Computed values

1. PtC (F$\bar{4}$3m): r²SCAN+rVV10 net magnetic moment μ 0.00 μB per atom
2. Fr$_2$KYCl$_6$ (Fm$\bar{3}$m): hybrid DFT (HSE06) theoretical direct band gap 6.40 eV, theoretical band gap in the presence of spin-orbit coupling 6.37 eV, theoretical minimum direct band gap with spin-orbit coupling 6.37 eV
3. RbCe$_2$Br$_6$ (C2/c): r²SCAN+U average Bader volume of Rb 30.0 Å³, average Bader volume of Ce 23.4 Å³, average Bader volume of Br 44.7 Å³
4. ordered Sr$_{0.5}$Ca$_{0.5}$S (P4/mmm): r²SCAN+rVV10 energy separation ΔE to the next valence band 0.00 eV
5. Ti$_5$Nb$_2$Mo$_5$ (C2/m): DFT (r2SCAN) unscreened free-carrier plasma energy ħω_p 3.86 eV, lowest principal unscreened plasma frequency 2.99 eV, lowest plasmon energy ħω_pl 10.54 eV, plasmonic FOM (−Re ε/Im ε) at 633 nm 0.16, solar absorptance of an opaque sample 35 %, light transmittance τ$_v$ of a 10 nm layer 19 %
6. Ag$_2$ZnIn$_2$ (C2/c): DFT (r2SCAN) CIE 1976 lightness 92, CIE 1976 a* coordinate 1, b* 0.00, C* (CIELAB color) 1
7. LiAmSe2 (R-3m): DFT (r2SCAN) number of 6d electrons per americium atom in filled states 2.0, number of 5f electrons per americium atom in filled states 6.5, occupied Am 5f band center relative to the Fermi level -0.73 eV, number of 4p electrons per selenium atom in filled states 4.6, occupied Se 4p band center relative to the Fermi level -2.35 eV
8. SrHf$_x$Zr$_{1-x}$O$_3$ (x = 0.875) (I4/mcm), random substitutional alloy: hybrid DFT (HSE06) (remark: The cell didn't keep the structure that is given, since the atoms of one kind of site moved 0.35 Å together, so its values are those of a distorted form) theoretical bandgap 5.71 eV
9. CH$_4$CsN$_3$ (Pnma), hole-type charge carriers: r²SCAN+SOC thermoelectric power at room temperature and a carrier density of 1e+18 cm⁻³ 656 uV/K, thermoelectric power at room temperature and a carrier density of 1e+19 cm⁻³ 458 uV/K, thermoelectric power at room temperature and a carrier density of 1e+20 cm⁻³ 263 uV/K, thermoelectric power at room temperature and a carrier density of 1e+21 cm⁻³ 95 uV/K
10. SrAg$_2$NiF$_6$ (P2$_1$/c): r²SCAN+U magnetic polarization J 0.16 T
11. YWN$_3$ (P2$_1$/m): DFT (r2SCAN) stiffness coefficient c$_{46}$ 22.7 GPa
12. AgPS (Pnma), +2.4% biaxial strain in the (001) plane, other dimensions held: DFT (PBEsol) (remark: without LO-TO splitting) highest Γ-point phonon frequency 483 1/cm
13. BiUTiO$_6$ (P$\bar{3}$1c): r²SCAN+U shifted to the HSE06 gap n$_o$(589 nm) 2.41, index of refraction along c at a wavelength of 589 nm 2.27
14. NdCrO3 (Pnma): DFT (r2SCAN) antiferromagnetic ordering temperature in the absence of 4f moments 167 K, molecular-field ordering temperature without the contribution of the 4f moments 234 K, Weiss temperature neglecting the 4f magnetic moments -250 K, magnon energy bandwidth 43 meV, speed of the fastest magnons 14 km/s
15. SrAuAs (P$\bar{6}$m2), (0001)-plane biaxial strain: +2.4%: DFT-LDA cell volume per atom 24.5 Å³ per atom
16. CsRb4H5 (Immm): r²SCAN+rVV10 m$_e$* (DOS) 1.1 m_0, conduction band effective density of states N$_c$ at room temperature 2.9e+19 cm^-3, energy of the next conduction band above the lowest one 0.37 eV, valence-band hole effective mass 1.1 m_0, hole DOS mass m$_{dh}$ 2.7 m_0, effective density of states in the valence band at room temperature 1.1e+20 cm^-3
17. O$_{75}$W$_{25}$ glass, Zr$_{W}$: hybrid DFT (HSE06) (remark: this method missed its lab check; a learned potential made the glass) site-to-site standard deviation of the vertical transition level (-1 → -2) relative to the valence band maximum 0.40 eV
18. SrBi$_2$O$_6$ (P$\bar{3}$1m), at 5 GPa: hybrid DFT (HSE06) unit cell dimension a 5.507 Å, c-axis length 5.169 Å, mass density 7.359 g cm⁻³, avg. NN distance r$_{NN}$ 2.129 Å, shortest bond length from Sr to its first coordination sphere 2.500 Å, longest Sr bond length in the first coordination shell 2.500 Å [experimental value: SrBi2O6 (P-31m) at ambient pressure: a = 5.541, c = 5.34 Å (diffraction)]
19. orthorhombic Bi$_2$SiO$_5$ (Cmc2$_1$): hybrid DFT (HSE06) cell volume per atom 14.1 Å³ per atom
20. ScHf$_3$Ga$_{12}$ (P4mm): DFT (r2SCAN) mean ε2 over 800–2500 nm (interband only, no Drude term) 32
21. ordered W$_{0.5}$Mo$_{0.5}$S$_2$ (Amm2), Nb$_{Mo}$, at the allowed chemical potentials that minimize its formation energy: r²SCAN+rVV10 with HSE06 band edges formation energy with the Fermi level at midgap -0.39 eV
22. Sc$_6$CuAuIn$_4$ (I4/mmm), (001)-plane biaxial strain: +3%: HSE12s average DOS within approximately ±0.4 eV of the Fermi level 0.495 states/eV per atom, strain-induced change in total energy 10.49 meV per atom, avg. in-plane stress (+ = tension) 2.535 GPa
23. ordered Mg$_{0.8}$Zn$_{0.2}$ (I4/m): DFT (r2SCAN) interband contribution to ε$_2$ at 3 eV 2.6, interband contribution to ε$_2$ at 5 eV 0.52
24. Li$_3$Sr$_3$P$_2$Sb (P$\bar{6}$2m): DFT (PBEsol) conduction-band effective mass 0.29 m_0